Ca4GdO(BO3)3 in Cm / rVV10 / a-axis lattice constant 8.120 Å / lattice parameter b 16.121 Å / c-axis length 3.566 Å / angle between the a and c axes 101.13 deg; vs experiment: a = 8.105, b = 16.032, c = 3.56 Å (295 K, powder XRD, on the paper's own axes)
TaPt2 in Cmcm, -0.75% uniaxial strain along [100] / PBEsol / a-axis lattice constant 8.328 Å / lattice parameter b 4.783 Å / c-axis length 4.783 Å / D_calc 19.91 g cm⁻³ / mean nearest-neighbour distance 2.723 Å / smallest first-neighbour distance of platinum 2.712 Å; vs experiment: TaPt2 (Cmcm): a = 8.403, b = 4.785, c = 4.744 Å (diffraction, on the paper's own axes)
ZrHgS₂ in R3̄m / r2SCAN / a-axis lattice constant 3.663 Å / c-axis length 26.88 Å / D_calc 5.679 g cm⁻³ / mean nearest-neighbour distance 2.841 Å
Ga₅AlB₂N₈ in P3m1, at 3 GPa / r2SCAN / a-axis lattice constant 3.030 Å / c-axis length 19.79 Å / D_calc 5.373 g cm⁻³ / mean nearest-neighbour distance 1.783 Å
TiNb3CrN5 in Imm2 / r2SCAN / a-axis lattice constant 3.058 Å / lattice parameter b 4.328 Å / c-axis length 15.41 Å / D_calc 7.304 g cm⁻³ / mean nearest-neighbour distance 2.137 Å
TiRhCuSn in F4̄3m / r2SCAN / a-axis lattice constant 6.268 Å / D_calc 8.984 g cm⁻³ / mean nearest-neighbour distance 2.714 Å
W2Mo2S5Te3 in P3m1, -0.8% uniaxial strain along [11-20] / r2SCAN+D3(BJ) / a-axis lattice constant 3.293 Å / c-axis length 26.00 Å / D_calc 7.535 g cm⁻³ / mean nearest-neighbour distance 2.487 Å / smallest first-neighbour distance of tungsten 2.412 Å / longest center-to-vertex distance in the W coordination polyhedron 2.707 Å
TiRuNi₃Al₃ in Amm2, +0.8% uniaxial strain along [100] / r2SCAN / a-axis lattice constant 4.186 Å / lattice parameter b 8.417 Å / c-axis length 5.727 Å / D_calc 6.683 g cm⁻³ / mean nearest-neighbour distance 2.522 Å / smallest first-neighbour distance of titanium 2.527 Å
ScTa₂Ga₄ in I4/mmm, +0.75% biaxial strain in the (001) plane / r2SCAN / a-axis lattice constant 6.649 Å / c-axis length 5.475 Å / D_calc 9.408 g cm⁻³ / mean nearest-neighbour distance 2.697 Å / smallest first-neighbour distance of gallium 2.642 Å / longest center-to-vertex distance in the Ga coordination polyhedron 2.903 Å
Hf₃S₂Se₂Te₂ in P3m1 / r2SCAN+D3(BJ) / a-axis lattice constant 3.775 Å / c-axis length 18.98 Å / D_calc 7.178 g cm⁻³ / mean nearest-neighbour distance 2.658 Å / smallest first-neighbour distance of sulfur 2.536 Å / longest center-to-vertex distance in the S coordination polyhedron 2.562 Å
HfPdGe in P31m, Sb_Ge (next to 6 Hf and 3 Pd), 1 in 9 / r2SCAN / a-axis lattice constant 6.772 Å / c-axis length 3.881 Å / average distance from the impurity site to the 9 nearest atoms 2.816 Å / relative change in volume per atom 1.663 %
ZrAgInSn in Pmmm / r2SCAN / a-axis lattice constant 4.176 Å / lattice parameter b 4.393 Å / c-axis length 4.573 Å / D_calc 8.562 g cm⁻³ / mean nearest-neighbour distance 3.031 Å